Computed values

We ran r2SCAN on the AuBa2CoN (100) surface (#123) (a half layer of BaAu termination above BaCoN) and found that its vertical relaxation of surface barium (negative towards the centre of the slab) is -0.23 Å and its vertical relaxation of surface gold (negative towards the centre of the slab) is -0.12 Å. When Y2Cu2O2SeS (P4mm) is calculated with r2SCAN, the energy separation between the two highest valence bands is 0.00 eV. When AlTaO4 (aluminum tantalate) (#30) (at a temperature of 600 K) is calculated with r2SCAN, the percentage ratio of third-order to harmonic forces under classical thermal sampling is 17, the percent of heat-carrying phonon scattering due to four-phonon processes is 6 and the percentage of κ_lat carried by phonon coherences is 19. We ran r2SCAN on SrMg2Zn2Ge2 (R-3m) and found that its volume-normalized absorption cross section of a small nanosphere in water (400–700 nm) is 8.4 μm²/μm³ and its volume-normalized absorption cross section of a small nanosphere in water (700–1350 nm) is 3.7 μm²/μm³. We ran HSEsol on V2MoGe2 (P4/mbm) (+2% biaxial strain in the (110) plane) and found that its near-Fermi-level density of states (DOS, window half-width ≈ 0.2 eV) is 0.535 states/eV per atom, its total energy per atom referenced to zero strain is 12.41 meV per atom and its avg. in-plane stress (+ = tension) is 6.948 GPa. We ran r²SCAN+rVV10 on rhombohedral lead metaniobate (#160) and found that its average volume per atom is 13.4 Å3/atom. In experiments on it, the volume is 13.62 Å³/atom (diffraction). When a film of R-3m B6P (10-11) on I4/mmm Cs2HgO2 (001) is calculated with r²SCAN+rVV10 with HSE06 band edges, the VBM of B6P relative to Cs2HgO2 is -1.43 eV and the CBM of B6P relative to Cs2HgO2 is -1.64 eV. We ran HSE06 on a calcium dopant on a zirconium site neighboring a chlorine dopant on an oxygen site (CaZr–ClO) in monoclinic zirconia (#14) and found that its pairing energy for Fermi level in the middle of the gap (energy cost of separating the pair) is 0.95 eV and its pairing energy for Fermi level at the conduction band minimum (energy cost of separating the pair) is 0.65 eV. When NP3Sr6 (#148) is calculated with an optimally tuned hybrid (PBE-based), the tuned amount of Fock exchange in the short range is 21.2 % and the spread of the Wannier function used for tuning is 3.32 Å². We ran r²SCAN with HSE06 band edges on an oxygen self-interstitial (O_i) in monoclinic lanthanum tantalate (defect formation energy minimized over growth conditions) (remark: further charges may be stable) and found that its formation energy at the VBM for charge state +4 is -1.28 eV, its formation energy at the VBM for charge state +3 is -0.34 eV, its formation energy at the VBM for charge state +2 is 0.27 eV, its formation energy at the VBM for charge state +1 is 1.17 eV, its formation energy at the VBM for charge state 0 is 2.10 eV and its formation energy at the VBM for charge state -1 is 4.66 eV. We ran HSE06 on Al3InN4 (#8) and found that its calculated smallest direct gap is 3.57 eV, its bandgap calculated with spin–orbit coupling (SOC) is 3.56 eV, its density ρ is 4.52 g/cc and its decomposition energy (negative if stable) is 102 meV per atom. We ran r²SCAN + spin-orbit coupling on Al2GaInS6 (#15) and found that its spin splitting of the valence band is 0.00 meV, its spin-splitting parameter α of the valence band is 0.00 eV Å, its spin splitting Δ_CB is 0.00 meV and its conduction-band spin-splitting constant α is 0.00 eV Å. We ran r²SCAN+rVV10 on Rb2Ni2PtSe4 (Fmmm) and found that its average Bader charge of Rb is 0.80 e, its average Bader charge of Ni is 0.35 e, its average Bader charge of Pt is -0.17 e and its average Bader charge of Se is -0.53 e. We ran PBEsol+DMFT on O6PdSr2Zr (#225) and found that its max. long-lived d moment (PM state) is 0.000 μB and its largest equal-time local magnetic moment of any d shell is 1.094 μB. We ran r²SCAN+rVV10 on Pt2Te4Cl (R-3m) and found that its real part of the relative permittivity at 633 nm is 7.7 and its imaginary part of the dielectric constant at a wavelength of 633 nm is 26. We ran r2SCAN on Au2La4N (#64) and found that its volume-normalized absorption cross section of a small nanosphere in water (400–700 nm) is 30 μm²/μm³ and its volume-normalized absorption cross section of a small nanosphere in water (700–1350 nm) is 6.5 μm²/μm³. When Ag2F5 (#2) is calculated with r2SCAN, the G-modulus is 14.4 GPa, the elastic modulus is 36.6 GPa, the Poisson ratio is 0.27, the density ρ is 5.29 g/cc, the K is 23.9 GPa and the universal anisotropy index A^U is 3.0. We ran r2SCAN on CuIn5La (#123) (remark: metallic, and in good metals electrons carry most of the heat) and found that its bulk/shear modulus ratio is 2.54, its speed of sound (longitudinal) is 3.46 km/s, its shear sound velocity is 1.76 km/s, its Debye-averaged speed of sound is 1.97 km/s, its θ_Debye is 202 K and its minimum phonon thermal conductivity is 0.46 W/(m K). We ran r²SCAN+U on LiMnPO4 (lithium manganese phosphate) (#63) and found that its nearest-neighbour P–O distance is 1.53 Å, its nearest-neighbour Li–O distance is 1.98 Å and its nearest-neighbour Mn–O distance is 2.13 Å. We ran r2SCAN on Sc3AlN4 (Cmmm) and found that its formation enthalpy is -1.94 eV atom⁻¹. We ran optB88-vdW on CaO4Rb2Th (#10) and found that its m_e* is 0.61 m₀. We ran PBEsol on a gallium dopant on an indium site (GaIn) in delafossite silver indium oxide (#166) (sublattice concentration 1/7) and found that its calculated width of the largest electronic gap close to E_F is 0.285 eV and its calculated energy of the lowest unoccupied state relative to the highest occupied state is 0.285 eV. Experiment gives undoped AgInO2 (α, delafossite, R-3m) a band gap of 1.9 eV. When Mn on Ga's site next to Sc on Ga's site in wurtzite GaN (P63mc) is calculated with HSE06, the pairing energy for Fermi level at the valence band maximum (energy cost of separating the pair) is 0.14 eV, the pairing energy for Fermi level in the middle of the gap (energy cost of separating the pair) is 0.13 eV, the pairing energy for Fermi level at the conduction band minimum (energy cost of separating the pair) is 0.06 eV and the pairing energy for neutral pair from neutral constituents (energy cost of separating the pair) is 0.13 eV. We ran r2SCAN on AgIr2Sn4 (#166) and found that its real part of the relative permittivity at 633 nm is -1.7 and its imaginary part of the dielectric constant at a wavelength of 633 nm is 12. We ran r2SCAN on GaPd2SbTi2 (#122) and found that its highest polar longitudinal optical phonon frequency is 272 cm^-1. We ran r²SCAN+U+rVV10 on BiBr8CsMn2 (#155) and found that its effective mass of holes in the a–b plane is 4.3 m₀. We ran r²SCAN+DMFT at 600 K with a fixed double counting on Ni2Pd6Te (#65) (double counting: fixed, bands: r2scan, kelvin: 600) and found that its proportion of states on the magnetic ions at the poorer edge of the DMFT band gap, defined as 0 if the gap is absent or set by a broad band is 0.00 %. We ran r²SCAN+rVV10 on CaGeSe2 (#6) and found that its bulk/shear modulus ratio is 1.86, its speed of sound (longitudinal) is 4.08 km/s, its shear sound velocity is 2.28 km/s, its Debye-averaged speed of sound is 2.54 km/s, its θ_Debye is 258 K and its minimum phonon thermal conductivity is 0.56 W/(m K). We ran r2SCAN on RbCuO (I4/mmm) and found that its density ρ is 4.192 g/cc, its average nearest-neighbor distance is 2.162 Å, its a-axis lattice constant is 9.477 Å, its unit cell dimension c is 5.822 Å and its mean distance between the rubidium site and the 4 closest atoms is 2.889 Å. In experiments on it, a = 9.541, c = 5.812 Å (diffraction). We ran r²SCAN+D4 on B4CCl6O (#160) (at a pressure of 1.5 GPa) and found that its calculated electronic band gap is 4.42 eV. We ran r²SCAN shifted to the HSE06 gap on Ga4NaNdS8 (#70) and found that its refractive index n along [100] at λ = 589 nm is 2.48, its index of refraction along b at a wavelength of 589 nm is 2.33 and its refractive index for 589 nm light polarised parallel to the c-axis is 2.38. We ran r²SCAN+rVV10 on Hg(NH2)Cl (ammoniated mercury) (#51) (at a temperature of 300 K) and found that its frequency below which phonons contribute 90% of κ_L is 126 cm^-1.